r2SCAN with spin–orbit coupling run on BaCuTeF (P4/nmm) (remark: The undoped crystal's own electrons and holes change the coefficient by 10 μV/K or more up to 10¹⁸ per cm³ at 900 K, and the second set's often at heavier doping and lower temperature too. Those values hang on the gap, and on giving electrons and holes the same relaxation time. r2SCAN usually makes a gap too narrow. HSE06 gives these bands a gap of 1.72 eV) finished: S (undoped, 600 K) = -370 μV/K, S (undoped, 900 K) = -284 μV/K
r2SCAN run on Ti2Pd3Al (Cmmm) finished: plasma energy ħω_p = 2.92 eV, rms band velocity at the Fermi level = 2.69 ×10⁵ m/s, interconnect figure of merit ρλ = 16.6 ×10⁻¹⁶ Ω m², smallest intraband plasma frequency = 2.30 eV, maximum plasma frequency = 3.27 eV, ρλ product along the best axis = 13.1 ×10⁻¹⁶ Ω m²
r2SCAN+rVV10 run on Ba6NSe2I3 (C2/m) finished: avg. Bader vol. (Ba) = 29.7 Å³, avg. Bader vol. (N) = 23.6 Å³, avg. Bader vol. (Se) = 41.2 Å³, avg. Bader vol. (I) = 50.2 Å³
HSE06 run on rock-salt thorium monocarbide (Fm-3m) finished: calculated density = 10.57 g/cm³, signed distance to the hull of all other phases (positive above) = 11 meV per atom; vs experimental value: density 10.67 g/cm³ (cubic, theoretical)
r2SCAN run on sodium borohydride (NaBH4) (P42/nmc) (remark: without LO-TO splitting) finished: top zone-centre optical mode = 2465 1/cm; vs experimental value: NaBH4 (crystalline NaBH4, Fm-3m): highest zone-centre phonon 2330 cm⁻¹ (powder, Raman spectroscopy)
r2SCAN+rVV10 run on orthorhombic BiVO4 (010) on a trigonal La2O3 (01-11) substrate finished: work of separation W_sep = 0.842 J/m2, minimum interfacial distance = 2.17 Å, potential step due to the interface dipole = 1.69 eV
r2SCAN+rVV10 run on RbLiReBr6 (P-31c) finished: m*_DOS (electrons) = 9.0 m_e, effective density of states for electrons at T = 300 K = 6.8e+20 per cm³, E(next same-spin CB) − E(lowest CB) = 0.00 eV, hole eff. mass = 5.5 m_e, mh* (DOS) = 4.8 m_e, effective density of states at the valence band edge at 300 K = 2.7e+20 per cm³
r2SCAN and r2SCAN+rVV10 run on ammonia (NH3) (P213) finished: low-frequency dielectric constant = 3; vs experimental value: static permittivity 4.01 (solid, 183 K)
r2SCAN run on SbSeS5 (P1) finished: Kurtz–Perry effective second-harmonic generation coefficient dKP = 27.4 pm/V, largest nonlinear optical coefficient d with fundamental and second harmonic polarised in the same direction = 60.9 pm/V, Miller's delta = 0.253 pm/V
r2SCAN run on barium metatantalate (BaTa2O6) (Pbam), (110) slab, top layer a half layer of Ba, then O finished: surface energy σ = 1.1 J/m2
r2SCAN run on ScAs3O9 (Cc), at 600 K finished: lattice thermal conductivity along the a axis = 1.3 W/m·K, LTC along the b-axis = 1.3 W/m·K, LTC along the c-axis = 1.2 W/m·K
SevenNet-l3i5 (machine-learned potential) run on CaLaNi2Si4 (Amm2), +2% biaxial strain in the (100) plane finished: lowest optical phonon frequency at Γ (imaginary shown as negative) = 68.73 1/cm
r2SCAN+rVV10 run on cubic Cu (100) on a cubic Nb3Pt (100) substrate finished: work of separation W_sep = 4.08 J/m2, minimum interfacial distance = 2.53 Å, contact potential = 0.127 eV
r2SCAN run on LaYGe (Cm) finished: magnetization M = 0.0 μ_B/atom
optB88-vdW run on MgPd7Sb2As2 (C2/m), P substituting for As, 1 in 8 finished: DOS near EF (about ±0.4 eV) = 0.444 states/eV per atom
r2SCAN run on Ni4CuZn (Cmmm) finished: E_form = -0.1 eV atom⁻¹
HSE06 run on glassy ZrAlO (atomic ratio Zr:Al:O = 18.2:18.2:63.6), holes trapped by the film itself, averaged over sites (remark: this method missed its lab check; a learned potential made the glass) finished: vertical trap level above the valence band edge for q = +1 → 0 = 2.68 eV, Ec − E_vert(+1→0) = 2.59 eV
r2SCAN run on NaBaB5O9 (P21/c) finished: Vzz at the Na nucleus = 0.91 ×10²¹ V/m², asymmetry parameter of the electric field gradient at Na = 0.29, magnitude of e²qQ/h at the Na site = 2.28 MHz, maximum sodium nuclear quadrupole resonance (NQR) frequency = 1.16 MHz, Vzz at the Ba nucleus = 11.9 ×10²¹ V/m², asymmetry parameter of the electric field gradient at Ba = 0.84
r2SCAN run on LaYMg2 (Fm-3m) finished: G = 22.6 GPa, Young's modulus (Y) = 56.7 GPa, negative ratio of transverse to axial strain = 0.25, calculated density = 3.88 g/cm³, B = 38.1 GPa, universal anisotropy index (5G_V/GR + KV/KR − 6) = 2.2
r2SCAN+rVV10 run on W (111) (Im-3m) on a hexagonal BN (0001) substrate finished: minimum interfacial distance = 2.38 Å, potential step due to the interface dipole = 1.01 eV
r2SCAN+rVV10 run on CaBiInBr6 (P-31c) finished: mean atomic volume = 36 Å3/atom
HSE06 with spin–orbit coupling run on Ba2Bi2S5 (C2/m) finished: S (undoped, 900 K) = 132 μV/K
r2SCAN run on Ti2RuPt5 (Pbam) (remark: metallic, and in good metals electrons carry most of the heat) finished: B/G = 1.90, longitudinal acoustic velocity = 5.22 km s⁻¹, transverse sound velocity = 2.90 km s⁻¹, mean sound velocity vm = 3.23 km s⁻¹, Debye temperature θD = 391 K, minimum lattice thermal conductivity = 1.0 W/m·K
r2SCAN run on CuInTi4Se8 (R3m) finished: largest on-site spin moment (sphere-integrated) = 0.78 μ_B
r2SCAN run on Ca3Ag4I10 (P-1) finished: mean atomic volume = 38 Å3/atom
PBEsol run on PtGe (C2/m), at 2 GPa (remark: without LO-TO splitting) finished: top zone-centre optical mode = 263 1/cm
r2SCAN run on vanadium tetraphosphide (VP4) (C2/c), (001) slab, 10.8 Å thick film finished: surface energy σ = 1.0 J/m2
r2SCAN run on Ba3In8Ge3 (Immm) finished: reflectivity (450 nm) = 64 %, reflectivity (550 nm) = 64 %, reflectivity (633 nm) = 64 %, reflectivity (650 nm) = 64 %
r2SCAN run on NaCl-type rubidium hydride finished: a-axis lattice constant = 6.004 Å, calculated density = 2.654 g/cm³, mean distance to the closest neighbouring atom = 3.002 Å, mean interatomic distance between hydrogen and its 6 nearest neighbouring atoms = 3.002 Å; vs experimental value: a = 6.037 Å (rock salt, X-ray diffraction), density 2.6 g/cm³ (cubic, 298 K)
r2SCAN+rVV10 shifted to the HSE06 gap run on promethium(III) chloride (PmCl3) (P63/mmc) (remark: 4f levels left out) finished: photon energy at which the direct absorption coefficient reaches 1 μm⁻¹ = 5.01 eV, calculated blueshift of the absorption onset from the bandgap = 0.61 eV, photon energy at which the direct absorption coefficient reaches 10 μm⁻¹ = 5.78 eV, optical absorption coefficient for vertical transitions at a wavelength of 589 nm = 0.00 per μm, ideal PCE at 0.5 μm absorber thickness (direct transitions only) = 0.0 %
r2SCAN+rVV10 run on Y4SbAs2Te (P2/m) finished: Vzz at the Sb nucleus = -0.88 ×10²¹ V/m², asymmetry parameter of the electric field gradient at Sb = 1, magnitude of e²qQ/h at the Sb site = 11.5 MHz, maximum antimony nuclear quadrupole resonance (NQR) frequency = 3.05 MHz, Vzz at the Te nucleus = 2.96 ×10²¹ V/m², asymmetry parameter of the electric field gradient at Te = 0.88
r2SCAN run on Ti4BiSb (I4mm) finished: avg. Bader vol. (Ti) = 13.9 Å³, avg. Bader vol. (Bi) = 32.6 Å³, avg. Bader vol. (Sb) = 31.4 Å³